Calculated properties

We ran HSE06 on Lu_Cu in SrLuCuS3 (space group No. 63) (remark: further charges may be stable) and found that its transition level above valence band (+2/+1) is 2.12 eV, its transition level below conduction band (+2/+1) is 0.15 eV, its transition level above valence band (+1/0) is 2.23 eV and its transition level below conduction band (+1/0) is 0.04 eV.

We ran r²SCAN on Sr3Pd4Si2 (space group C2/m) and found that its elastic constant (C44) is 26.8 GPa, its elastic constant (C55) is 23.1 GPa, its elastic constant (C66) is 12.6 GPa, its elastic constant (C15) is -6.0 GPa, its elastic constant (C25) is -9.9 GPa and its elastic constant (C35) is 5.0 GPa.

We ran r²SCAN and r²SCAN+rVV10 on BaSrAuBi (space group No. 216) and found that its largest Pockels coefficient is 1.28 pm/V, its largest n3r is 105 pm/V, its largest n3r over the permittivity along the field is 3.50 pm/V and its refractive index is 4.355.

When NiIrO4 (space group No. 65) is calculated with r²SCAN+U, the reflectance (450 nm) is 32 %, the reflectance (550 nm) is 45 %, the reflectance (633 nm) is 40 % and the reflectance (650 nm) is 40 %.

We ran HSE06 on C7H13Cl3HgN2 (space group No. 9) and found that its theoretical least direct gap is 4.48 eV, its theoretical band gap with spin-orbit coupling is 4.48 eV and its theoretical least direct gap with spin-orbit coupling is 4.50 eV.

When YIn3O3 (space group No. 129) is calculated with r²SCAN, the formation energy is -1.79 eV per atom.

When BaV3O8 (space group No. 2) (absolute temperature 300 K) is calculated with r²SCAN+U, the frequency below which heat is carried in 100 nm grains (50%) is 63 cm-1 and the frequency below which heat is carried in 100 nm grains (90%) is 343 cm-1.

We ran PBEsol on the (11-20) surface of Mg2Cd3SSe4 (space group R3m) (8.4 Å film) and found that its surface electron affinity is 4.09 eV.

We ran r²SCAN+U on CaCoF5 (space group No. 12) and found that its hole mass (normal to the bc plane) is 1.9 m_e, its hole mass (along c) is 10 m_e and its hole mass (along b) is 15 m_e.

When GeSc2Te4 (space group No. 166) (+1% equibiaxial strain in (0001)) is calculated with r²SCAN+rVV10, the volume is 29.5 Å³ per atom.

We ran r²SCAN on BaMg9Ag2 (space group I41/amd) and found that its reflectance (450 nm) is 75 %, its reflectance (550 nm) is 72 %, its reflectance (633 nm) is 72 % and its reflectance (650 nm) is 72 %.

When TaVGa (space group No. 74) is calculated with r²SCAN+SOC, the volume is 15.1 Å³ per atom.

When LaRh2(111) [Fd-3m] on InSe(0001) [P-6m2] is calculated with r²SCAN+rVV10, the shortest distance across is 2.39 Å and the interface dipole is -1.52 eV.

When Y3MnB7 (space group No. 63) is calculated with r²SCAN, the log moment slope with log volume is 2.67 and the hydrostatic bulk modulus is 163 GPa.

We ran r²SCAN with HSE06 band edges on F_S in Cu2HgSiSe2S2 (space group No. 42) (under the most favorable growth conditions for the defect) and found that its formation energy with Fermi level at valence band top (charge +1) is 0.27 eV, its formation energy with Fermi level at valence band top (charge 0) is 1.53 eV and its formation energy with Fermi level at valence band top (charge -1) is 2.46 eV.

When SrPdCu (space group Imma) is calculated with r²SCAN, the width of hyperbolic range is 0.00 eV and the mean interband ε2 from 800 to 2500 nm is 37.

We ran HSE06 on interstitial H in Ga3AlO6 (space group P-1) and found that its transition level above valence band (+1/-1) is 4.22 eV and its transition level below conduction band (+1/-1) is 0.41 eV.

When a VB(010) [Cmcm]/KAuO2(010) [Pmmm] Schottky contact is calculated with r²SCAN+rVV10 with HSE06 band edges (remark: this method failed a lab check: a barrier's change between two metals on one substrate), the electron barrier is 0.477 eV and the hole barrier is 2.42 eV.

We ran r²SCAN on La2Pd4InSn3 (space group No. 115) and found that its density is 8.58 g/cm³.

When ZrPd8In2 (space group No. 12) is calculated with r²SCAN, the colour CIELAB (L*) is 79, the colour CIELAB (a*) is 1, the colour CIELAB (b*) is -1 and the colour CIELAB (C*) is 2.

When ordered InP0.5As0.5 (space group No. 160) (+3% equibiaxial strain in (0001)) is calculated with r²SCAN, the energy relative to the unstrained cell is 18.98 meV/atom and the mean in-plane stress, positive in tension is 3.567 GPa.

We ran r²SCAN on ordered LaRh2As1.5P0.5 (space group No. 115) and found that its volume is 18.2 Å³ per atom.

We ran r²SCAN+U on Rb2LiFeCl6 (space group No. 225) and found that its electron density of states mass is 8.9 m_e, its effective density of conduction states at 300 K is 6.7e+20 per cm³, its distance to the next conduction band of its spin is 0.00 eV, its hole mass is 1.9 m_e, its hole density of states mass is 3.6 m_e and its effective density of valence states at 300 K is 1.7e+20 per cm³.

When NaCa3OsO6 (space group No. 167) is calculated with r²SCAN, the Neel temperature is 93 K, the mean field temperature is 125 K, the Curie Weiss temperature is -155 K, the magnon bandwidth is 23 meV and the fastest magnon speed is 12 km/s.

We ran PET-MAD-S 1.6+D3(BJ) (machine-learned potential) on HfSiO4 (space group No. 125) and found that its volume is 9.5 Å³ per atom. When HfSiO4 (I41/amd) is measured, the volume is 10.73 Å³/atom (diffraction).

We ran r²SCAN on La2MgTiO6 (space group P21/c) and found that its Frohlich mass (hole) is 2.2 m_e and its Frohlich mass (electron) is 2.6 m_e.

When Cu2AlSe2S (space group Cc) is calculated with r²SCAN, the quadrupole coupling size (S) is 5.80 MHz and the highest NQR line (S) is 3.32 MHz.

We ran PBEsol+DMFT on neutral V_Ta in TaWCr4 (space group No. 216) (24-site supercell) and found that its largest lasting moment of a d shell in the paramagnet is 0.274 μB and its largest instantaneous moment of a d shell is 1.992 μB.

When Hf2CrIr (space group Fm-3m) is calculated with r²SCAN, the site moments (Hf) is -0.16 μB and the site moments (Cr) is 1.35 μB.

When AgAuGa2O4 (space group No. 187) is calculated with r²SCAN shifted to the HSE06 gap, the refractive index at 589 nm (across c) is 2.68 and the refractive index at 589 nm (along c) is 2.31.

When CaYPt (space group No. 62) is calculated with r²SCAN, the plasma frequency is 1.99 eV, the rms Fermi velocity is 2.19 ×10⁵ m/s, the resistivity times mean free path is 30.0 ×10⁻¹⁶ Ω m², the lowest plasma frequency is 1.83 eV, the highest plasma frequency is 2.23 eV and the resistivity times mean free path along best axis is 25.8 ×10⁻¹⁶ Ω m².

We ran r²SCAN+rVV10 with HSE06 band edges on Ni(111) on BaO-ended BaSnO3(001) (cubic perovskite structure) and found that its electron barrier is -0.07 eV.